DFT results

r²SCAN+rVV10 run on AlN(10-10)/LaYO3(110) finished: work of interfacial separation = 2.62 J/m², shortest nearest-neighbour distance across the interface = 1.75 Å, dipole-induced potential shift at the interface = 2.22 eV
r²SCAN run on Mg4MnNb3N8 in R-3m finished: real dielectric function ε_1(633 nm) = 6.1, Im(ε) at 633 nm = 4.3
r²SCAN run on PtAg4Au in C2/m finished: stiffness coefficient c11 = 185 GPa, stiffness coefficient c12 = 116 GPa, stiffness coefficient c13 = 98.6 GPa, stiffness coefficient c22 = 162 GPa, stiffness coefficient c23 = 115 GPa, stiffness coefficient c33 = 192 GPa
r²SCAN run on Ba8Pd3Pt2 in C2/m finished: N(E_F) with SOC = 0.49 per eV per atom
r²SCAN run on Bi2ZrF11 in Ibam (remark: has imaginary modes) finished: largest imaginary phonon frequency = -195 cm^-1
the study of a defect in HSE06 (with r²SCAN+rVV10's lattice and size correction) run on ditin trioxide (Sn2O3) in R-3, vanadium atom occupying a tin lattice site finished: HSE06 defect acceptor level above the VBM = 0.96 eV, HSE06 energy separation between the deepest defect level and the nearest band edge = 0.96 eV
r²SCAN run on BaCuRuO5 in P-1 finished: fractional change in magnetic moment per fractional change in volume = 0.36, bulk modulus B = 64.5 GPa
r²SCAN run on SrCa2GeS4 in P31 finished: incompressibility = 50 GPa
r²SCAN+U+rVV10 run on MoF4 in P1 finished: Néel temperature T_N = 26 K, mean-field estimate of the ordering temperature = 52 K, asymptotic Curie temperature = -27 K, magnon bandwidth = 15 meV, maximum magnon velocity = 4.5 km/s, lowest spin-wave speed c_min = 0.88 km/s
LDA run on silicon monophosphide (SiP) in P-3m1, -1% biaxial strain in the (0001) plane finished: mean atomic volume = 19 Å^3/atom; vs experiment: unstrained SiP (Cmc21): volume = 20.64 Å³/atom (293 K, diffraction)
r²SCAN, of the electrons alone, at long wavelengths run on ordered CuBSe0.5S1.5 in C2 finished: optical anisotropy Δn = 0.085, refractive index n = 2.842
HSE06 run on Ag2AsOF5 in Imm2, -1% biaxial strain in the (001) plane finished: E_onset (α = 10 μm⁻¹) = 7.330 eV, reflectance at 589 nm = 3.375 %, refractive index n (λ = 589 nm) = 1.450, Im(ñ) at 589 nm = 0.000, refractive index n (λ = 193 nm) = 1.557, Im(ñ) at 193 nm = 0.074